Simulation summary

According to r2SCAN+rVV10, GeI3Li (R3c, no. 161) has a heat of formation of -0.69 eV per atom.
According to r²SCAN, B4MoTh (Cmmm, no. 65) (remark: the magnetic order is undecided) has a largest atomic magnetic moment of 0.21 Bohr magnetons, a net magnetization of 0.06 T, a Fermi-level spin polarization magnitude of 16 % and an E(lowest non-FM order) − E(FM) of 0.0 meV per magnetic atom.
At the r²SCAN level, BaGe3 (P63/mmc, no. 194) shows a total solar absorptance of a smooth, flat surface of 47 %, a −ε1/ε2 at 555 nm of 0.00, a reflectivity at 555 nm of 53 %, a reflectivity difference ΔR between polarisations at λ = 555 nm of 32 points and a ratio of the two largest principal plasma energies (smaller/larger) of 0.28.
According to r²SCAN, BiLi11O7 (C2/c, no. 15) has a crystal density of 3.69 g/cm³, a signed distance to the hull of all other phases (positive above) of 34 meV/atom and an atomisation energy per atom of 3.96 eV per atom.
According to vdW-DF3-opt2, magnesium selenite (R-3, no. 148) has a calculated bandgap of 3.86 eV.
At the r2SCAN+rVV10 level, CsIO6Si (P312, no. 149) shows a bulk modulus K of 72 GPa.
At the r2SCAN+rVV10 level, AsI2LaMg (P2/m, no. 10) shows an electron DOS mass of 1.33 mₑ, a smallest principal value of the conduction-band effective mass tensor of 0.31 mₑ, a heaviest principal electron mass of 13.03 mₑ, a splitting between the lowest and next conduction bands at the conduction band minimum of 1.16 eV, a valence-band DOS effective mass of 1.82 mₑ and a minimum eigenvalue of the hole effective-mass tensor of 0.37 mₑ.
At the r2SCAN+rVV10 level, Rb3PdC2F (Amm2) shows a magnetic moment per atom of 0.00 μB per atom.
According to HSE06, Ca2MgGaN3 (Cm) has a calculated bandgap of 1.89 eV.
Measurements on AgGaSe2 (I-42d) find a volume of 24.42 Å³/atom (diffraction). At the LDA level, chalcopyrite AgGaSe2 (I-42d) shows a volume of 23.6 Å3/atom.
According to LDA, the (11-20) facet of AlAsCa (P3m1, no. 156) (4.0 Å film) has a surface ionization potential (IP) of 3.67 eV.
At the PBEsol, Reuss's bound at 300 K level, GaLa3O (Pm-3m, no. 221) shows a PBEsol Reuss bulk modulus KR at room temperature of 72 GPa.